* ZB gallium monoarsenide, +6.75% [001]/[110] shear strain: PBEsol computed E$_g$ 0.17 eV [experiment: unstrained GaAs (zincblende, F-43m): band gap = 1.43 eV]
* RbSrBiCl6 (P-31c): r2SCAN+rVV10 computed E$_g$ 4.74 eV
* thallous tungstate (P$\bar{3}$m1): HSE06 computed E$_g$ 4.19 eV
* Ni1 Se1 Sn1 (P2$_1$3): HSE06 with spin-orbit coupling computed E$_g$ 0.00 eV
* Pt2 Sn1 Tm1 (P6$_3$/mmc): r²SCAN (remark: 4f levels left out) computed E$_g$ 0.00 eV
* Fe2 Mn1 Rh3 (P4/mmm): HSE06 computed E$_g$ 0.00 eV
* Au2 Rh1 Sc1 (P4/mmm), +3% uniaxial deformation along [110], cell otherwise fixed: LDA computed E$_g$ 0.00 eV
* CuF2 (Pbca): HSE06 computed E$_g$ 4.96 eV
* Mn11 Pb8 (Pnma): r²SCAN computed E$_g$ 0.00 eV
* Ti2AuAgAl2 (P-6m2): r²SCAN computed E$_g$ 0.00 eV
* Cu4 Ni4 Pd1 (I4/mmm): optPBE-vdW computed E$_g$ 0.00 eV
* Mo1 S2 Se2 W1 (P$\bar{6}$m2): PBE0 computed E$_g$ 1.61 eV [experiment: Mo1 S2 Se2 W1 (alloy, P63/mmc): optical gap = 1.74 eV (nanostructure, UV-Vis absorbance)]